{"formula": "Ca1 N1 Sb1 Sr2", "sg": "P4/mmm", "xc": "PBEsol", "mean coefficient of linear thermal expansion at T = 300 K [×10⁻⁶ K⁻¹]": 13.16, "Grüneisen coefficient at a temperature of 300 K": 1.400, "CP(T = 300 K) [J/(mol K)]": 118.50, "entropy at 298.15 K [J/(mol K)]": 182.15}
{"formula": "B3 beryllium selenide (BeSe)", "case": "pressure: 8 GPa", "xc": "LDA", "mean coefficient of linear thermal expansion at T = 300 K [×10⁻⁶ K⁻¹]": 4.222, "Grüneisen coefficient at a temperature of 300 K": 0.710, "CP(T = 300 K) [J/(mol K)]": 37.28, "entropy at 298.15 K [J/(mol K)]": 40.18}
{"formula": "B2 MgAg", "xc": "PBE", "mean coefficient of linear thermal expansion at T = 300 K [×10⁻⁶ K⁻¹]": 22.51, "Grüneisen coefficient at a temperature of 300 K": 2.013, "CP(T = 300 K) [J/(mol K)]": 49.92, "entropy at 298.15 K [J/(mol K)]": 78.52, "lab value": "linear thermal expansion coefficient 21 10⁻⁶/K (293 K), heat capacity 48.8 J/(mol K) (290 to 373 K, mean over 17-100 C)"}
{"formula": "Al4 Co3 Os1", "sg": "Im-3m", "xc": "PBEsol", "mean coefficient of linear thermal expansion at T = 300 K [×10⁻⁶ K⁻¹]": 8.347, "Grüneisen coefficient at a temperature of 300 K": 1.710, "CP(T = 300 K) [J/(mol K)]": 177.52, "entropy at 298.15 K [J/(mol K)]": 183.76}
{"formula": "rock-salt rubidium chloride (RbCl)", "sg": "Fm-3m", "case": "pressure: 1 GPa", "xc": "PET-OMAD-S (machine-learned potential)", "mean coefficient of linear thermal expansion at T = 300 K [×10⁻⁶ K⁻¹]": 29.11, "Grüneisen coefficient at a temperature of 300 K": 1.524, "CP(T = 300 K) [J/(mol K)]": 50.78, "entropy at 298.15 K [J/(mol K)]": 91.84, "lab value": "RbCl (Fm-3m) at ambient pressure: heat capacity 52.4 J/(mol K) (298.15 K, evaluated compilation), standard entropy 94.56 J/(mol K); RbCl (NaCl structure, Fm-3m) at ambient pressure: Grüneisen parameter 1.48 (high-temperature limit); RbCl (NaCl type, Fm-3m) at ambient pressure: linear thermal expansion coefficient 36 10⁻⁶/K"}
{"formula": "ordered YSb0.25P0.75", "sg": "Pm-3m", "xc": "PET-OMAD-S (machine-learned potential)", "mean coefficient of linear thermal expansion at T = 300 K [×10⁻⁶ K⁻¹]": 8.400, "Grüneisen coefficient at a temperature of 300 K": 1.345, "CP(T = 300 K) [J/(mol K)]": 47.18, "entropy at 298.15 K [J/(mol K)]": 63.96}
{"formula": "rock-salt zirconium monophosphide (ZrP)", "xc": "PET-OMAD-S (machine-learned potential)", "mean coefficient of linear thermal expansion at T = 300 K [×10⁻⁶ K⁻¹]": 10.42, "Grüneisen coefficient at a temperature of 300 K": 2.095, "CP(T = 300 K) [J/(mol K)]": 45.50, "entropy at 298.15 K [J/(mol K)]": 59.08}
{"formula": "ordered CdSe0.75S0.25", "sg": "Cm", "xc": "PET-OMAD-S (machine-learned potential)", "mean coefficient of linear thermal expansion at T = 300 K [×10⁻⁶ K⁻¹]": 3.223, "Grüneisen coefficient at a temperature of 300 K": 0.352, "CP(T = 300 K) [J/(mol K)]": 47.78, "entropy at 298.15 K [J/(mol K)]": 83.70}
{"formula": "GaP (gallium(III) phosphide)", "case": "pressure: 4 GPa", "xc": "PBEsol", "mean coefficient of linear thermal expansion at T = 300 K [×10⁻⁶ K⁻¹]": 3.402, "CP(T = 300 K) [J/(mol K)]": 43.10, "entropy at 298.15 K [J/(mol K)]": 51.40, "lab value": "GaP (F-43m) at ambient pressure: standard entropy 12.4 cal/(mol K) (298 K); GaP (cubic, F-43m) at ambient pressure: heat capacity 43.8 J/(mol K); GaP (sphalerite, F-43m) at ambient pressure: linear thermal expansion coefficient 4.7 10⁻⁶/K"}
{"formula": "Mg1 Ni2 Sb1", "sg": "Fm-3m", "xc": "PBEsol", "mean coefficient of linear thermal expansion at T = 300 K [×10⁻⁶ K⁻¹]": 20.21, "Grüneisen coefficient at a temperature of 300 K": 2.789, "CP(T = 300 K) [J/(mol K)]": 100.00, "entropy at 298.15 K [J/(mol K)]": 143.52}
{"formula": "ordered AlAs0.5P0.5", "sg": "P-4m2", "xc": "PBEsol", "mean coefficient of linear thermal expansion at T = 300 K [×10⁻⁶ K⁻¹]": 3.396, "Grüneisen coefficient at a temperature of 300 K": 0.494, "CP(T = 300 K) [J/(mol K)]": 42.84, "entropy at 298.15 K [J/(mol K)]": 48.86}
{"formula": "scheelite calcium tungsten oxide (CaWO4)", "xc": "PBEsol", "mean coefficient of linear thermal expansion at T = 300 K [×10⁻⁶ K⁻¹]": 10.54, "Grüneisen coefficient at a temperature of 300 K": 1.050, "CP(T = 300 K) [J/(mol K)]": 114.60, "entropy at 298.15 K [J/(mol K)]": 129.96, "lab value": "linear thermal expansion coefficient 14.1 10⁻⁶/K (scheelite, polycrystal, 298 to 1123 K, dilatometry), Grüneisen parameter 1.13 (tetragonal, 295 K, Hill average of measured adiabatic single-crystal elastic constants), heat capacity 27.9 cal/(mol K) (292 to 322 K), standard entropy 126.4 J/(mol K) (298.15 K, evaluated compilation)"}